Simulation summary

C₅FeO₅ in C2/c, under 3 GPa pressure
functional: rVV10
volume: 13.0 A^3/atom
measured: C5FeO5 (C2/c) at ambient pressure: volume = 16.01 Å³/atom (diffraction)

amorphous La₀.₆Si₀.₄O₁.₄₆N₀.₁₆/4H-SiC
functional: r²SCAN
remark: a learned potential made the glass
density of the dielectric: 4.955 g/cm^3
ε∞ of the gate dielectric: 3.575

VWB4 in Pmma
functional: r²SCAN+rVV10
enthalpy of formation: -0.42 eV per atom

NpCe₂Cs₂S₆ in C2/m
functional: r²SCAN+rVV10
hull distance: 10 meV per atom
energy of cohesion: 5.11 eV per atom
crystallographic density Dx: 4.44 g/cm^3
formation energy with SOC: -2.048 eV per atom

Ru₂CaAs₂ in I4/mmm
functional: r²SCAN
mean Bader atomic volume of calcium: 13.7 Å³
mean Bader atomic volume of ruthenium: 18.7 Å³
mean Bader atomic volume of arsenic: 19.7 Å³

Ti₆ON₂ in P4₂/mnm, (211) surface
functional: r²SCAN
E_surf: 2.53 J/m2

Cc Cu2GeS3(010) on F-43m InP(110)
functional: r²SCAN+rVV10
work of separation per unit area: 0.722 J/m2
d_min (film–substrate): 2.16 angstrom
interface dipole: 0.809 eV

La2GaAl7 in P4mm
functional: r²SCAN
g(EF): 0.49 per eV per atom

Pd₄Mo in R3̄m, under biaxial strain of -0.75% in the (0001) plane
functional: r²SCAN
out-of-plane strain normal to (0001): 0.523 %

NaAsS2 in P21/c, on the r2SCAN structure
functional: evGW0
computed Eg (direct): 2.68 eV
measured: band gap = 2.23 eV

AlTi₄N₃(0001)/BiCuS₂(001)
functional: r²SCAN+rVV10 with HSE06 band edges
remark: this method failed a lab check: a barrier's change between two metals on one substrate
hole barrier height: 1.14 eV

PNO₂F₆ in C2/m
functional: optB88-vdW
remark: without LO-TO splitting
highest-frequency Γ mode without LO–TO splitting: 2268 1/cm

HfW2S8 in P-3m1
functional: rev-vdW-DF2
enthalpy of formation: -0.60 eV per atom

AlPt₂Ni₂ in C2/m
functional: PET-OMat-S (machine-learned potential)
largest normal-mode wavenumber at the simulation cell's Brillouin-zone center: 321.6 1/cm
E_mix (ref. Ni₄Al and Pt₄Al, both I4/m): -74.43 meV per atom

MnAgSrTe₃ in P2₁/m
functional: r²SCAN+rVV10
electric field gradient Vzz at Mn: -1.03 ×10²¹ V/m²
Mn-site field-gradient asymmetry parameter: 0.98
size of the Mn NMR quadrupolar coupling CQ: 8.20 MHz
highest NQR transition frequency for Mn: 2.18 MHz

Ag₂SeO₃ in P2₁/c, Li(Ag), position 4e, fractional coordinates 0.22, 0.75, 0.1, with the crystal's decomposition phases as atomic reservoirs
functional: r²SCAN with HSE06 band edges
ΔEf(q = 0) with the Fermi energy at the VBM: 0.23 eV
ΔEf(q = -2) with the Fermi energy at the VBM: 6.42 eV